Calculated properties

A neutral Ni monovacancy (next to 8 Al, 2 Co and 4 Rh) in triclinic Al7Ni3CoRh3 [P1] (supercell of 28 atoms) was studied in AM05, where its DOS near E_F (about ±0.4 eV) equals 0.459 states/eV per atom.
Within PBEsol, Rh5Sn [Cmmm] is found to have a DOS near E_F (about ±0.4 eV) of 1.185 states/eV per atom.
A neutral Pd monovacancy (next to 2 Pd and 10 Pt) in orthorhombic Pd3Pt4 [Immm] (supercell of 35 atoms) was studied in r2SCAN, where its DOS near E_F (about ±0.4 eV) equals 1.512 states/eV per atom.
Within r²SCAN+D3(BJ)-ATM, Ca3MgRh4N4 [I4/mmm] is found to have a DOS near E_F (about ±0.4 eV) of 0.459 states/eV per atom and a CaRhN–MgRhN mixing energy (P4/mmm endmembers as reference) of 44.30 meV atom⁻¹.
Sr substituting for Ta in Ta2N [P-31m] (1 in 18) was studied in PBEsol, where its DOS near E_F (about ±0.4 eV) equals 0.329 states/eV per atom.
monoclinic Pt2SnVSe8 [C2/m] was studied in r²SCAN+rVV10, where its DOS near E_F (about ±0.4 eV) equals 0.410 states/eV per atom and its maximum local spin moment equals 1.704 μ_B.
Within PBEsol, trigonal Al9Ti2Y [P-3m1] is found to have a DOS near E_F (about ±0.4 eV) of 0.474 states/eV per atom, a Voigt–Reuss–Hill shear modulus of 68.10 GPa, an E_VRH of 166.4 GPa, a maximum phonon frequency at Γ (simulation cell) of 360.1 cm-1, an YAl3–TiAl3 mixing energy (Pm-3m endmembers as reference) of 23.41 meV atom⁻¹ and a Poisson's ratio (Voigt–Reuss–Hill average) of 0.222.
Within HSE06+D3(BJ), triclinic AgSb2F12 [P-1] (ε_biax = +0.8% in the (001) plane) (remark: doubtful: the average over energy may be far from the value at the Fermi level itself, and can even change the other way) is found to have a DOS near E_F (about ±0.4 eV) of 0.170 states/eV per atom.
Within HSE06, a neutral Se monovacancy (site 1 of 3) in orthorhombic BiAg3Se4 [Pmn2_1] (supercell of 32 atoms) (remark: doubtful: the cells may differ in a second way, such as a distortion that only some of them made, so their differences needn't come from the stated change) is found to have a DOS near E_F (about ±0.4 eV) of 0.433 states/eV per atom.
orthorhombic Pb6Ba [Cmcm] was studied in HSEsol, where its DOS near E_F (about ±0.4 eV) equals 0.397 states/eV per atom.
cubic SnRh [P2_13] was studied in SCAN, where its DOS near E_F (about ±0.4 eV) equals 0.350 states/eV per atom.
As measured, USb2 (P4/nmm) has an ordered moment of 1.9 μB (for U, at a low temperature, by neutron diffraction, on a single crystal). Within r2SCAN, USb2 [Pnma] is found to have a DOS near E_F (about ±0.4 eV) of 0.816 states/eV per atom and a maximum local spin moment of 2.415 μ_B.